Simulation summary

Compound, Symmetry, System, Method, Remark, Result, experiment
V3Te2, I4/mmm, -, r²SCAN+rVV10, -, spectral width of the hyperbolic region 0.00 eV; C* (CIE L*C*h) 2; L* value 77; a* value 1; yellowness (b*) 2; lowest of the three principal plasma energies 0.41 eV, -
PdRuO4, P2_1/c, -, HSE06, -, computed electronic band gap 0.7 eV, -
PbB4O7, Pmn2_1, -, HSE06, -, V/N 9 Å3/atom, "volume 8.58 Å³/atom (293 K, diffraction)"
Ca2CeF8, C2/m, -, r²SCAN shifted to the HSE06 gap, -, direct absorption edge (α = 1 μm⁻¹) 3.92 eV; computed offset of the absorption onset above the band gap 0.04 eV; direct absorption edge (α = 10 μm⁻¹) 4.34 eV; 589 nm absorption coefficient due to k-conserving transitions 0.00 per μm; maximum theoretical PV efficiency for a 0.5-micrometer-thick absorber (direct absorption only) 0.1 %, -
Sr4RhTaO8, Cmmm, for T = 300 K, r²SCAN, -, lattice thermal conductivity 3.0 W m⁻¹ K⁻¹; lattice contribution to thermal conductivity in the isotopically pure limit 3.0 W m⁻¹ K⁻¹; phonon thermal conductivity for a grain size of 100 nm 2.5 W m⁻¹ K⁻¹; lattice thermal diffusivity 1.3 mm²/s; volumetric heat capacity at constant volume 2.41 MJ/(m³ K); heat-capacity-weighted anharmonic linewidth-to-frequency ratio in percent 3.7, -
MnPt3Cu, Cmcm, -, r²SCAN+rVV10, not the ground state, DOS within ~0.2 eV of E_F 0.705 states/eV per atom; spin polarization near E_F 15.81 %; maximum site-projected spin moment 4.048 μB, -
vacancy-ordered double perovskite Rb2PtI6, -, -, r²SCAN with spin–orbit coupling, "The undoped crystal's own electrons and holes change the coefficient by 10 μV/K or more up to 10¹⁹ per cm³ at 600 K and up to 10²⁰ at 900 K, and the second set's often at heavier doping and lower temperature too. Those values, of which some even have their sign reversed, hang on the gap, and on giving electrons and holes the same relaxation time. r2SCAN usually makes a gap too narrow. HSE06 gives these bands a gap of 0.91 eV", 300 K thermoelectric power (TEP) without doping -359 μV K⁻¹; 600 K thermoelectric power (TEP) without doping -214 μV K⁻¹; 900 K thermoelectric power (TEP) without doping -166 μV K⁻¹, -
"SiO2(001) [P4_12_12] deposited on cubic LiZnN(110), lattice match 3", -, -, r²SCAN+rVV10, -, shortest nearest-neighbour distance across the interface 1.71 angstrom, -
NpFe, Fd-3m, -, r²SCAN, -, mean Np Bader volume 18.5 Å³; mean Fe Bader volume 12.9 Å³, -
ilmenite-type MnVO3, P-1, -, r²SCAN, -, ρ_calc 4.93 g cm⁻³; energy above the convex hull of competing phases 6 meV per atom, -
MnPd3Au12, P4/mmm, -, r²SCAN, -, magnetic moment 0.0 Bohr magnetons per atom, -
Mg3IrPd2Ga3, P-62m, -, r²SCAN, -, unscreened Drude ħω_p 4.59 eV; smallest principal Drude plasma energy ħω_p 4.50 eV; lowest plasmon energy 16.25 eV; plasmonic quality factor −ε_1/ε_2 at 633 nm 0.85; solar absorptance of an opaque sample 35 %; luminous transmittance of a 10 nm thick film 32 %, -
ML SnO in contact with TiSe2, -, -, r²SCAN+rVV10, -, work of separation without relaxation 0.237 J/m^2; height of the monolayer above the substrate surface 3.53 angstrom; contact work function 5.52 eV; change in vacuum level upon adsorption of the 2D material -0.356 eV, -
V4BC2, Cmcm, -, r²SCAN, -, plasma frequency 2.59 eV; rms Fermi velocity ⟨v_F²⟩^(1/2) 2.38 ×10⁵ m/s; ρ_0λ product 19.4 ×10⁻¹⁶ Ω m²; smallest principal plasma frequency 2.33 eV; max. plasma freq. 3.00 eV; resistivity–mean free path product along the best axis 16.2 ×10⁻¹⁶ Ω m², -
ZnAsF5, C2/c, -, r²SCAN, without LO-TO splitting, highest phonon wavenumber at q = 0 (without LO–TO splitting) 619 cm-1, -
Ca2Ge7O16, P-4b2, "vanadium incorporated on the germanium sublattice, 4g site at (0.37, 0.87, 0)", r²SCAN with HSE06 band edges, -, "zero-phonon line (ZPL) for electron capture at q = +1 2.73 eV; Franck–Condon relaxation energy on electron trapping by the +1 charge state 0.92 eV; mean phonon energy ħω for electron capture at q = +1 77 meV; HR factor S, lower limit (e⁻ capture, charge state +1) 11.9; classical NMP barrier (e⁻ capture, initial charge state +1) 0.89 eV; free-to-bound emission peak (radiative electron capture, initial q = +1) 1.81 eV", -